DFT results

tetragonal TaLiRb₂O₄ (I4̄, tetragonal) was studied in r2SCAN+rVV10, where its volume equals 17.3 Å³/atom. YScGa2N4 (P4mm) was studied in PBE (remark: doubtful: it includes the strain energy of another functional's geometry), where its energy of formation equals -1.02 eV/atom. tetragonal FeLi₃Se₂I₂ (P4̄m2, tetragonal) was studied in HSE06, where its net moment equals 0.00 μB/atom. Au2PbSb (P-6m2) was studied in PBEsol, where its rise of the phonon-limited resistivity with temperature at 300 K equals 0.34 % per K. rhombohedral MoNb₂TiN₄ (R3̄m, rhombohedral) was studied in PBE, where its net moment equals 0.00 μB/atom. Within r2SCAN, rhombohedral CoLa (R3̄m, rhombohedral) is found to have a largest atomic moment of 1.55 μB, a magnetisation of 0.00 T, a size of the spin polarisation at Fermi level of 0.0 % and a lead of parallel spins over the best other order of -5 meV per magnetic atom. famatinite-type Ga₃InP₄ was studied in PBEsol, where its lowest optical phonon at the zone centre (negative if imaginary) equals 85.02 cm⁻¹, its mean lattice thermal conductivity at 300 K equals 48.12 W/(m K), its lattice thermal conductivity across the c axis at 300 K equals 49.66 W/(m K), its lattice thermal conductivity along the c axis at 300 K equals 45.02 W/(m K) and its mean lattice thermal conductivity at 300 K with a single isotope of each element equals 50.29 W/(m K). Within r2SCAN, monoclinic TiNiLa₂O₆ (P2₁/c, monoclinic) is found to have a largest atomic moment of 1.63 μB, a magnetisation of 0.00 T and a lead of parallel spins over the best other order of -11 meV per magnetic atom. As measured, TiNiLa2O6 (P21/c) has an ordered moment of 2.05 μB (for Ni, 1.5 K, neutron powder diffraction). hcp Ru (under 4.5 GPa) was studied in PBEsol, where its change in volume equals -1.248 %. tetragonal VNbK₂F₆ (I4/m, tetragonal) was studied in PBE, where its theoretical least direct gap equals 0.78 eV. α-quartz SiO2 (P3121) (+1.2% uniaxial strain along [0001]) was studied in PET-MAD-S 1.6 (machine-learned potential), where its mean lattice thermal conductivity at 300 K equals 6.099 W/(m K), its lattice thermal conductivity across the c axis at 300 K equals 4.688 W/(m K), its lattice thermal conductivity along the c axis at 300 K equals 8.921 W/(m K) and its mean lattice thermal conductivity at 300 K with a single isotope of each element equals 6.112 W/(m K). In experiments on unstrained SiO2 (low-quartz, P3121), the thermal conductivity is 7.6 W/(m K) (298 K, average over crystal directions). In experiments on unstrained SiO2 (α-quartz, P3121), the thermal conductivity is 0.0621 W/(cm K) (single crystal, in the basal plane, 300 K) and the thermal conductivity is 8.8 W/(m K) (single crystal, along c, 350 K). Within PBEsol, tetragonal Ga₃AlP₄ (I4̄2m, tetragonal) is found to have a lowest optical phonon at the zone centre (negative if imaginary) of 105.5 cm⁻¹, a mean lattice thermal conductivity at 300 K of 51.54 W/(m K), a lattice thermal conductivity across the c axis at 300 K of 51.67 W/(m K), a lattice thermal conductivity along the c axis at 300 K of 51.27 W/(m K) and a mean lattice thermal conductivity at 300 K with a single isotope of each element of 53.07 W/(m K). Within r2SCAN, tetragonal CdRh₃Lu₂ (P4/mmm, tetragonal) is found to have a density of 12.07 g/cm³, a cohesive energy of 5.11 eV/atom and a states at Fermi level of 0.259 per eV per atom. Within PBEsol, rhombohedral NaNCO (R3m, rhombohedral) ((112̄0)-plane biaxial strain: +2%) is found to have a shear modulus (Hill average) of 7.89 GPa, a Young's modulus (Hill average) of 21.18 GPa, an energy relative to the unstrained cell of 1.966 meV/atom, a mean in-plane stress, positive in tension of 1.258 GPa and a Poisson's ratio (Hill average) of 0.343. Within PBE+D3(BJ), a 2D sheet of monoclinic In₃TeSeS (Cm, monoclinic) (thickness of 2 layers) is found to have a cleavage energy of 0.29 J/m2. trigonal Zr₃RbC₂O₂ (P3m1, trigonal) was studied in r2SCAN, where its energy of formation equals -1.88 eV/atom. Within r2SCAN, tetragonal Mo₂MgSi₄ (I4/mmm, tetragonal) is found to have an energy of formation of -0.23 eV/atom. Within r2SCAN+rVV10, ScZn9Sb2 (P321) is found to have a volume of 18.2 Å³/atom. cubic Al₄CaSr (F4̄3m, cubic) was studied in r2SCAN, where its density equals 2.92 g/cm³, its energy above competing phases equals 18 meV/atom, its cohesive energy equals 3.35 eV/atom and its states at Fermi level equals 0.44 per eV per atom. Within PET-OMAD, quasi-harmonic to first order (on a structure that the potential relaxed and DFT didn't), Nb2OsPtSn2 (P-4m2) is found to have a mean linear thermal expansion at 300 K by a learned potential of 7.0 10⁻⁶/K, a thermal expansion along a at 300 K by a learned potential of 7.4 10⁻⁶/K, a thermal expansion along b at 300 K by a learned potential of 7.4 10⁻⁶/K and a thermal expansion along c at 300 K by a learned potential of 6.1 10⁻⁶/K. LuZr2O5F (Imm2) was studied in r2SCANh, where its net moment equals 0.00 μB/atom. hexagonal Al₃AuNi₂Zr₃ (P6̄2m, hexagonal) was studied in r2SCAN, where its density equals 7.34 g/cm³, its energy above competing phases equals 41 meV/atom, its cohesive energy equals 5.15 eV/atom and its states at Fermi level equals 0.48 per eV per atom. tetragonal InMg₂KP (P4/nmm, tetragonal) was studied in r2SCAN+rVV10, where its volume equals 23.7 Å³/atom. Within PBEsol, CsCl-type ScCu is found to have a volume of 16.4 Å³/atom. In experiments on it, the volume is 17.26 Å³/atom (diffraction).